DFT results

| crystal | symmetry | system | method | remark | result | experiment |
|---|---|---|---|---|---|---|
| zinc-blende AlSb | - | at 8 GPa | GGA-PBEsol | - | Poisson's ratio (Hill average) 0.353; longitudinal speed of sound in a polycrystal 5.105 km/s; transverse speed of sound in a polycrystal 2.433 km/s; elastic Debye temperature 275.1 K | AlSb (F-43m) at ambient pressure: Poisson's ratio 0.268 (isotropic average of measured elastic constants), longitudinal speed of sound 4.91 km/s, transverse speed of sound 2.84 km/s; AlSb (zincblende, F-43m) at ambient pressure: Debye temperature 292 K (300 K) |
| LiPd5P | #123 | - | GGA-PBEsol | - | phonon-limited resistivity at 300 K along the best direction 12.27 μΩ cm; ratio of the highest to the lowest resistivity by direction 1.37; phonon-limited resistivity at 77 K by Ziman's formula 2.66 μΩ cm; rise of the phonon-limited resistivity with temperature at 300 K 0.36 % per K; Drude lifetime of the electrons at 300 K 16.5 fs; plasma energy in PBEsol 4.45 eV | - |
| K2BiH | #63 | - | r²SCAN | - | net moment 0.00 μB per atom | - |
| Zr3TiO8 | #21 | - | GGA-PBEsol | - | transverse speed of sound in a polycrystal 2.981 km/s; elastic Debye temperature 421.9 K | - |
| MgZn2N2 | #164 | - | r²SCAN, averaged at 300 K | - | mean hole mass 1.10 mₑ | - |
| K3NaO | P63/mmc | - | r²SCAN+rVV10 | - | density 1.20 g/cm³; cohesive energy 2.03 eV/atom | - |
| AlSiTe | #166 | - | r²SCAN+rVV10 | - | net moment 0.00 μB per atom | - |
| FeAuSe2 | I-42d | - | r²SCAN | - | energy of formation -0.18 eV per atom | - |
| rock-salt CsCl | #225 | - | DFT-LDA | - | volume 38.8 Å³ per atom | volume 43.24 Å³/atom (diffraction) |
| iodargyrite (AgI) | - | at 1 GPa | GGA-PBEsol | - | lowest optical phonon at the zone centre (negative if imaginary) 15.09 cm⁻¹ | - |
| NaHS(001) surface | #11 | 11.6 Å film | DFT-LDA | - | surface ionization energy 5.38 eV | - |
| LiV2O4 | #26 | - | r²SCAN | - | computed band gap 0.00 eV | - |
| NiAuSi4 | #123 | at 6 GPa | GGA-PBE | - | lattice constant a 3.846 Å; lattice constant c 6.180 Å; density 6.684 g/cm³; mean distance to the nearest neighbour 2.393 Å | - |
| HfPtSi | #216 | - | GW (G₀W₀@PBE) | - | computed smallest direct gap 2.639 eV | - |
| chalcopyrite LiGaTe2 | - | - | GGA-PBEsol | - | computed smallest direct gap 1.729 eV | band gap 2.31 eV (chalcopyrite) |
| KMo2SbO8 | #2 | - | r²SCAN | - | energy of formation -2.03 eV per atom | - |
| RbNbWO6 | #9 | - | at 0 K, r²SCAN | - | largest clamped Pockels coefficient r 27.79 pm/V; clamped n³r in the best direction 264.2 pm/V; largest clamped n³r over the permittivity along the field 5.32 pm/V | - |
| TaSnSe4 | #10 | nanosheet, 4 layers | DFT-LDA | doubtful: it includes the strain energy of another functional's geometry | cleavage energy 0.37 J/m² | - |
| Mo2AsN | #187 | - | PET-OMAD-S (machine-learned potential) | - | lowest optical phonon at the zone centre (negative if imaginary) 162.8 cm⁻¹ | - |
| PdCl2 | #71 | - | HSE06+D3 | - | computed least direct gap 2.63 eV; density 4.24 g/cm³; energy above competing phases 24 meV/atom | PdCl2 (rhombic, Pnnm): density 4 g/cm³ |
| Mn3Co4Rh2Ge3 | P-3m1 | - | r²SCAN | - | energy of formation -0.36 eV per atom | - |
| InB3P4 | #115 | - | PET-OMat-S (machine-learned potential) | without LO-TO splitting | top optical phonon 736 cm⁻¹ | - |
| ZrRuCl8 | #2 | - | r²SCAN+rVV10 | - | density 3.04 g/cm³; energy above competing phases 55 meV/atom; cohesive energy 3.74 eV/atom | - |
| marcasite FeS2 | - | - | PET-OMAD-S+D3(BJ) (machine-learned potential) | - | volume 12.7 Å³ per atom | volume 13.61 Å³/atom (diffraction) |
| Ba7Mg26P7 | #123 | - | r²SCAN | - | density 2.79 g/cm³; energy above competing phases 185 meV/atom; cohesive energy 2.42 eV/atom; states at Fermi level 0.48 per eV per atom | - |
| cubic double perovskite Pb2MgWO6 | - | - | TASK | - | mean electron mass 1.08 electron masses | - |
| Li2BeF4 | #40 | - | r²SCAN+rVV10 | without LO-TO splitting | top optical phonon 868 cm⁻¹ | - |
| A15 Nb3Sn | #223 | - | GGA-PBEsol | - | density of states within about 0.2 eV of the Fermi level 1.448 states/eV per atom | - |
| hexagonal WC | #187 | +2.25% biaxial strain in the (10-10) plane, other dimensions held | GGA-PBEsol | without LO-TO splitting | top optical phonon 582 cm⁻¹ | - |
| LiIrB | #70 | - | GGA-PBE | - | volume 12.4 Å³ per atom | volume 12.21 Å³/atom (diffraction) |
| PbCuMn2O6 | Cmmm | - | r²SCAN+U | - | net moment 0.50 μB per atom | - |
| LuCuSi | #194 | - | GGA-PBEsol | - | density 8.74 g/cm³; states at Fermi level 0.37 per eV per atom | - |